Computed values

Ta<sub>4</sub>BSe<sub>5</sub> [C2/m] by r2SCAN => formation enthalpy -0.92 eV/atom
ZnSnGePAs [P1], (001) in-plane biaxial strain of +2% by r²SCAN-L => theoretical E<sub>gap</sub> 0.19 eV
Ti<sub>3</sub>NbAl<sub>2</sub> [P-3m1] by r2SCAN (remark: the magnetic order is undecided) => largest atomic magnetic moment 0.08 μB, J<sub>s</sub> 0.01 T, absolute spin polarisation at the Fermi level 9 %, magnetic energy difference ΔE = E<sub>other</sub> − E<sub>FM</sub> (lowest-energy other order) 0.0 meV per magnetic atom
Na<sub>2</sub>Ru(NO)(NO<sub>2</sub>)<sub>4</sub>(OH)·2H<sub>2</sub>O [C2/m] by r2SCAN => D<sub>calc</sub> 2.37 g/cm^3
RbNa<sub>2</sub>Si<sub>17</sub> [Fd-3m] by r2SCAN => theoretical E<sub>gap</sub> 0.00 eV
LiH [R3m], (0001) in-plane biaxial strain of -3% by r²SCAN+D4 => frequency of the lowest Γ-point optical mode (negative values denote imaginary frequencies) 232.1 cm⁻¹, direction-averaged optical dielectric constant 3.818, orientationally averaged refractive index in the long-wavelength limit 1.954, birefringence Δn (n<sub>e</sub> − n<sub>o</sub>) 0.030 [observed: unstrained LiH (Fm-3m): electronic permittivity 3.6 (table mostly at 300 K), refractive index 1.9 (prism indices at 436-589 nm extrapolated to infinite wavelength)]
α-FeSO<sub>4</sub> [Cmcm] by r²SCAN+U => mean atoms-in-molecules (AIM) basin volume for Fe 10.5 Å3, mean atoms-in-molecules (AIM) basin volume for S 3.4 Å3, mean atoms-in-molecules (AIM) basin volume for O 14.4 Å3
4H-Ag, under +4.5% shear between [1-100] and [11-20] by PBEsol => electronic DOS in a window of about ±0.2 eV centered on the Fermi energy 0.271 states/eV per atom, ⟨v<sub>F</sub>⟩ 13.69 10⁵ m/s, elastic strain energy 3.325 meV atom⁻¹, τ<sub>shear</sub> 1.703 GPa
Zn<sub>2</sub>Si<sub>2</sub>Bi<sub>3</sub>Sb [C2] by r2SCAN => frequency of the lowest Γ-point optical mode (negative values denote imaginary frequencies) 40.07 cm⁻¹
Co<sub>2</sub>Cu<sub>5</sub>Al [R-3m], uniaxial [0001] strain of +0.75% by r2SCAN => electronic DOS in a window of about ±0.2 eV centered on the Fermi energy 0.454 states/eV per atom, spin polarization P close to the Fermi level -36.83 %, highest spin moment of any atom 1.936 μB
CdCrO<sub>4</sub> [C2/m] by r2SCAN => mean atoms-in-molecules (AIM) basin volume for Cd 14.5 Å3, mean atoms-in-molecules (AIM) basin volume for Cr 7.3 Å3, mean atoms-in-molecules (AIM) basin volume for O 16.2 Å3
NaPbSb [P6<sub>3</sub>mc] by r2SCAN => formation enthalpy -0.33 eV/atom